Q: What does r²SCAN give for MnIn4 (Im-3m)?
A: The shortest Mn–In bond length is 2.70 Å.

Task: estimate the HSE06+D3(BJ) result for C10H20MgO12 (P-1, triclinic).
Answer: conduction-band effective mass 2.04 m_e

Task: estimate the r²SCAN+rVV10 result for the (001) surface of As2TeSe2 (C2/m) (ending in As over Se and Te).
Answer: shift of the outer As atoms toward the vacuum, relative to the slab midplane -0.09 Å

Task: estimate the r²SCAN result for α-ZnP2O6.
Answer: cell volume per atom 11 Å³ per atom
When ZnP2O6 (C2/c) is measured, the volume is 11.31 Å³/atom (diffraction).

Q: What does r²SCAN give for CuZn4 (I4/m, tetragonal)?
A: The reflectivity for light of wavelength 450 nm is 80 %, the reflectivity for light of wavelength 550 nm is 80 %, the reflectivity for light of wavelength 633 nm is 79 % and the reflectivity for light of wavelength 650 nm is 80 %.

Q: What does r²SCAN+U+rVV10 shifted to the HSE06 gap give for KNiRuBr6 (P312, trigonal)?
A: The calculated onset energy in excess of the band gap E_g is 0.09 eV, the direct-transition absorption onset at α = 10 × 10⁴ cm⁻¹ is 3.19 eV, the direct contribution to the absorption coefficient at 589 nm is 2.4 per μm and the theoretical maximum power conversion efficiency of a 0.5 μm thick solar cell from direct absorption is 15.1 %.

Q: What does r²SCAN give for InTa4S8 (P6_3/mmc, hexagonal)?
A: The reflectivity for light of wavelength 450 nm is 29 %, the reflectivity for light of wavelength 550 nm is 26 %, the reflectivity for light of wavelength 633 nm is 22 % and the reflectivity for light of wavelength 650 nm is 21 %.

Task: estimate the MACE-MPA-0 (machine-learned potential) result for a neutral Sn-on-Cu antisite in CuAlSnSe4 (Imma) (28-atom cell, from the pure elements).
Answer: E_form 1.0 eV

Q: What does r²SCAN give for Sr2Cu(PO4)2 (C2/m, monoclinic) (T/K = 300)?
A: The median mean free path Λ of thermal energy carriers is 15 nm, the median heat-carrier speed is 2.8 km/s and the κ-weighted median phonon relaxation time is 4.9 ps.

Task: estimate the r²SCAN result for RuRh2Pt6 (C2/m, monoclinic) (remark: metallic, and in good metals electrons carry most of the heat).
Answer: B/G 2.55, longitudinal speed of sound 4.62 km/s, transverse speed of sound 2.35 km/s, average elastic wave velocity v_m 2.63 km/s, Debye temp. 319 K and κ_ph,min 0.86 W m⁻¹ K⁻¹

Task: estimate the r²SCAN result for CaV2O6 (R-3, rhombohedral).
Answer: cell volume per atom 14 Å³ per atom

Q: What does r²SCAN + spin-orbit coupling give for MnTi(BO3)2 (R-3)?
A: The magnetocrystalline anisotropy constant is 0.024 MJ/m³ and the magnetocrystalline energy is 0.014 meV per magnetic atom.